First-principles data

crystal & space group & functional & remark & E_form [eV/atom] & lab value \\
\hline
TlOF & Pnma & r2SCAN & - & -1.39 & - \\
Eu2Pt2In & C2/c & PBE & - & -0.92 & - \\
SmIn6Ge & Pmma & r2SCAN & - & -0.24 & - \\
InGa8Sn & P2/m & r2SCAN & - & 0.12 & - \\
Zr2AlB2 & P-6m2 & r2SCAN & - & -0.78 & - \\
Nb12AlGe2Te & Fm-3 & PBEsol & - & -0.28 & - \\
BaSi4 & I4/mmm & PBEsol & - & -0.20 & - \\
CsPbH & R-3m & r2SCAN & - & -0.19 & - \\
RbSrAu10 & P6/mmm & SCAN & doubtful: it includes the strain energy of another functional's geometry & -0.38 & - \\
K2PdBr4 & P4/mmm & r2SCAN & - & -1.45 & formation enthalpy -938.1 kJ/mol (298.15 K, National Bureau of Standards selected thermochemical value) \\
La6Ge2I5Br2 & C2/m & r2SCAN+rVV10 & - & -1.61 & - \\
CsTaSe3 & P63mc & PET-OMat-S (machine-learned potential) & - & -1.00 & - \\